Simulation summary

When wurtzite GaP (P63mc) (-1.5% biaxial strain in the (0001) plane) is calculated with LDA, the calculated minimum direct energy gap is 1.544 eV. Measurements on GaP (P63mc) find a band gap of 2.19 eV (nanostructure, film, 10 K, photoluminescence excitation).
When Tc₃Co₃BP₂ (P6̄2m, #189) is calculated with PBE, the magnetization M is 0.00 μ_B/atom.
When Au₂ReCl₆ (I4/m, #87) is calculated with r²SCAN+rVV10, the ρ is 5.69 g/cm3, the decomposition energy (negative if stable) is 99 meV/atom and the E_coh per atom is 3.15 eV per atom.
We ran HSE06 on RaB₂S₄ (I422, #97) and found that its calculated E_gap is 3.56 eV.
When rhodium dihydride (Fm3̄m, #225) is calculated with r2SCAN, the atomic volume is 6.8 Å³/atom.
When LiMnF₄ (R3, #146) is calculated with r²SCAN+U (remark: the magnetic order is undecided), the magnetization M is 0.00 μ_B/atom.
When TaOS (Pmmn) is calculated with r²SCAN+rVV10, the atomic volume is 17.0 Å³/atom.
We ran r²SCAN+rVV10 on HgSc₂Se₄ (P3̄m1, #164) and found that its atomic volume is 26.3 Å³/atom.
When ScInAlN₃ (P3m1, #156) is calculated with r2SCAN, the hole effective mass m_h* harmonically averaged over directions is 0.709 m0.
We ran TASK on AlHfF7 (P21) and found that its calculated direct–fundamental bandgap difference (TASK) is 0.01 eV.
When B2 TiRu ((001) in-plane biaxial strain of +1%) is calculated with PBEsol, the calculated E_gap is 0.00 eV. Experimentally, unstrained TiRu (B2, Pm-3m) has a band gap of 0 eV (a metal, no gap).
We ran r²SCAN+rVV10 on AgCoF6 (P-1) and found that its ρ is 4.66 g/cm3, its decomposition energy (negative if stable) is -3 meV/atom and its E_coh per atom is 3.37 eV per atom.
We ran PBEsol on HgTe (F-43m) (at 2 GPa) and found that its atomic volume is 33.2 Å³/atom. Measurements on HgTe (F-43m) at ambient pressure find a volume of 33.85 Å³/atom (diffraction).
When LaNi₂Si₂ (I4/mmm, #139) is calculated with r2SCAN, the bulk resistivity × MFP, c direction is 10.60 10⁻¹⁶ Ω m².
We ran r2SCAN on v_Ge⁰ (site 1 of 5) in ordered Si₀.₅Ge₂.₅N₄ (Pm, #6) (pure-element reservoirs, 28-atom supercell) and found that its defect formation energy is 9.01 eV.
We ran r2SCAN on arsenopyrite-type RuSbS and found that its magnetization M is 0.00 μ_B/atom.